DFT results

CsRb5BaSi8O20 (Pc) by r²SCAN -> G-modulus 18 GPa, tensile modulus 46 GPa
Mg2Ge3O8 (111) surface (C2/m), top layer O, then GeO, from the bulk band edges by r²SCAN -> conduction band minimum below the vacuum level 3.8 eV
Pu (Fddd) by HSE06 -> DOS near E_F (about ±0.2 eV) 0.828 states/eV per atom, average v_F 3.377 10⁵ m/s
rutile-type PdF2 (P4_2/mnm) by PET-OMat-S (machine-learned potential) (remark: doubtful: it relaxed to a cell whose proportions differ from the given one's by over 8%) -> volume per atom 14 Å³/atom [observed: volume = 13.87 Å³/atom (diffraction)]